- Cs2PbGe (R3): r2SCAN ρ_calc 4.90 g/cm3, energy relative to the most stable decomposition products 12 meV/atom, cohesive energy (E_coh) 2.37 eV/atom
- Sr3Ag2Sn4 (C2/m): r2SCAN reflection dip wavelength λ_dip 650 nm, reflectance at the dip 39 %
- CsCl-type MnPd, Pb-for-Mn substitution (Pb_Mn), 1 of 16 replaced: PBEsol+DMFT largest long-lived d-shell local moment in the paramagnetic state 3.939 μ_B, largest equal-time local magnetic moment of any d shell 4.021 μ_B
- hexagonal Hf(10-10)/cubic C(100): r²SCAN+rVV10 with HSE06 band edges (remark: this method failed a lab check: a barrier's change between two metals on one substrate) Schottky barrier height for electrons 3.39 eV, Schottky barrier height for holes 1.92 eV
- Ca(H2PO4)2·H2O (P-1), (-123) surface, terminated by H over H (out of CaH4O5), O (out of HPO2), H2O (out of CaH4O5), O (out of PO2), PO (out of PO2), H, CaH2O4 (out of CaH4O5), HPO (out of HPO2), HPO2, CaH3O5 (out of CaH4O5) and PO2: r²SCAN+rVV10 energy of filled surface states above the top of the valence band 0.37 eV, empty surface state depth below EC 0.12 eV, mean of the two principal surface stresses (tension positive) 0.3 N/m
- BaSr4Pd (C2/m): r2SCAN net spin moment 0.03 μ_B/atom
- YPtAl3 (I4mm): r2SCAN average Bader volume of Y 16.4 Å³, average Bader volume of Pt 36.8 Å³, average Bader volume of Al 14.0 Å³
- Y5PtCu4 (P4/mmm): r2SCAN ΔEf -0.43 eV/atom
- Na3Pt4Ge4 (I-43m): r2SCAN average Bader volume of Na 9.9 Å³, average Bader volume of Pt 27.4 Å³, average Bader volume of Ge 20.7 Å³
- Ba4OCl6 (P63mc): r²SCAN+rVV10 formation energy relative to the convex hull 0.0 meV/atom, cohesive energy (E_coh) 4.84 eV/atom, ρ_calc 4.01 g/cm3; vs expt.: density 4.01 g/cm³ (single crystal, X-ray density, X-ray diffraction)
- RbTlGeO3 (P-1): r2SCAN electric field gradient Vzz at Ge 12.6 ×10²¹ V/m², EFG asymmetry parameter η at the Ge site 0.71, size of the Ge NMR quadrupolar coupling CQ 59.7 MHz, maximum germanium nuclear quadrupole resonance (NQR) frequency 9.54 MHz
- L12 FeNi3 (Pm-3m): revPBE μ_spin(Fe) 2.96 μ_B, μ_spin(Ni) 0.70 μ_B; vs expt.: ordered moment 2.97 μB (for Fe, neutron diffraction), ordered moment 0.62 μB (Cu3Au type, for Ni, ordered, neutron diffraction)
- BaBi2Si3O9(TeO3) (P2_13), (100) surface: r2SCAN surface energy 0.66 J m-2
- W(110) on HfO2(001) (baddeleyite structure): r²SCAN+rVV10 with HSE06 band edges Schottky barrier height for electrons 1.53 eV
- hexagonal WC(10-10)/monoclinic HfO2(11-1) stack: r²SCAN+rVV10 minimum atom–atom distance between film and substrate 1.40 Å, interface dipole 0.16 eV
- beta-GaAlO3, electrons as charge carriers: HSE06 + SOC thermopower S with 1e+18 carriers/cm³ at 900 K -502 μV/K, thermopower S with 1e+19 carriers/cm³ at 900 K -306 μV/K, thermopower S with 1e+20 carriers/cm³ at 900 K -131 μV/K
- Th2Ni2Te (C2/m): r2SCAN electron occupation of the 6d subshell per thorium atom 2.9, EF-referenced center of mass of the occupied Th 6d partial DOS -2.68 eV, electron occupation of the 5f subshell per thorium atom 0.5, EF-referenced center of mass of the occupied Th 5f partial DOS -2.09 eV, electron occupation of the 3d subshell per nickel atom 8.8, EF-referenced center of mass of the occupied Ni 3d partial DOS -2.22 eV
- YRhIrB2 (I-4m2): r2SCAN DOS at EF with SOC 0.25 per eV per atom, atomization energy per atom with SOC 6.39 eV/atom
- NaLuS2 (R-3m), (0001) surface, terminated by half a plane of Na over S, from the bulk band edges: r2SCAN surface EA 0.42 eV
- CdIn2F4 (I4/mmm): r²SCAN+rVV10 shifted to the HSE06 gap computed E_onset − Eg 0.82 eV, photon energy at which the direct absorption coefficient reaches 10 μm⁻¹ 2.48 eV, absorption coefficient at 589 nm from direct transitions 5.3 per μm, photovoltaic efficiency limit of a 0.5 μm film from direct optical transitions 11.5 %
- Ba2Cu2ThS5 (C2/m): r²SCAN shifted to the HSE06 gap long-wavelength refractive index 2.48, ε∞ 6.16, 589 nm refractive index 2.68, long-wavelength birefringence 0.110, double refraction for 589 nm light 0.170, photon energy at which the direct absorption coefficient reaches 1 μm⁻¹ 1.96 eV
- ordoñezite (ZnSb2O6), H interstitial (H_i), at the allowed chemical potentials that minimize its formation energy: r²SCAN with HSE06 band edges formation energy at the VBM for charge state +1 -1.97 eV, formation energy at the VBM for charge state 0 0.77 eV
- CaFe3O5 (Cmcm): r²SCAN + SOC MAE/V 0.24 MJ/m³, MAE 0.048 meV per magnetic atom
- quadruple perovskite PrCu3Ru4O12: r²SCAN+U size of the Ru NMR quadrupolar coupling CQ 44.8 MHz, maximum ruthenium nuclear quadrupole resonance (NQR) frequency 12.0 MHz, electric field gradient Vzz at O -7.67 ×10²¹ V/m², EFG asymmetry parameter η at the O site 0.50, size of the O NMR quadrupolar coupling CQ 4.75 MHz, maximum oxygen nuclear quadrupole resonance (NQR) frequency 1.36 MHz